DFT results

With PET-MAD-S 1.6 (machine-learned potential), we obtain for SrAg6As2 (P4/mmm, tetragonal) an enthalpy of formation of -0.29 eV per atom. With r²SCAN+rVV10, we obtain for Cs2GaNpBr6 (C2/m, monoclinic) an enthalpy of formation of -1.71 eV per atom. Calculations on LaWMoSi2C (Pmmm, orthorhombic) with r2SCAN yield an enthalpy of formation of -0.47 eV per atom. Calculations on HP1-SiS2 (P21/c) with MACE-MPA-0+D3(BJ) (machine-learned potential) yield an enthalpy of formation of -0.76 eV per atom. Experimentally, SiS2 (Ibam) has a formation enthalpy of -250.6 kJ/mol (298 K). Calculations on γ-aluminum oxide hydroxide (Cmc21, orthorhombic) with r²SCAN+rVV10 yield an enthalpy of formation of -2.54 eV per atom. In the lab, AlO(OH) (Cmc21) shows a formation enthalpy of -996.1 kJ/mol (calorimetry). Calculations on La3Ti2O4N3 (I-4m2, tetragonal) with r2SCAN yield an enthalpy of formation of -2.77 eV per atom. Calculations on antifluorite disodium sulfide (Fm-3m, cubic) with rev-vdW-DF2 yield an enthalpy of formation of -1.14 eV per atom. Measurements on it find a formation enthalpy of -372 kJ/mol (cubic, 298 K). Calculations on Re4Mn9Co (P63/mmc, hexagonal) with PBE yield an enthalpy of formation of 0.34 eV per atom. With vdW-DF2, we obtain for dicalcium cuprate (Ca2CuO3) (Immm, orthorhombic) an enthalpy of formation of -2.52 eV per atom. With MACE-MPA-0 (machine-learned potential), we obtain for LaTa2Ge2 (I4/mmm) an enthalpy of formation of -0.55 eV per atom. Calculations on Nb2MoS5Se (Cm, monoclinic) with SCAN+rVV10 yield an enthalpy of formation of -1.12 eV per atom. Calculations on Li2TeBr6 (R-3) with LDA yield an enthalpy of formation of -1.44 eV per atom. Calculations on HfFeGe (P-62m, hexagonal) with r2SCAN yield an enthalpy of formation of -0.54 eV per atom. Calculations on HfZn (Cmcm) with r2SCAN yield an enthalpy of formation of -0.22 eV per atom. With RPA@PBEsol, we obtain for PdCo4 (C2/m, monoclinic) (remark: doubtful: it includes the strain energy of another functional's geometry) an enthalpy of formation of -0.01 eV per atom. With r2SCAN, we obtain for nickel monoxide (NiO) (P63/mmc, hexagonal) an enthalpy of formation of -1.14 eV per atom. As measured, NiO (Fm-3m) has a formation enthalpy of -239.7 kJ/mol (298 K, Kubaschewski thermochemical tables).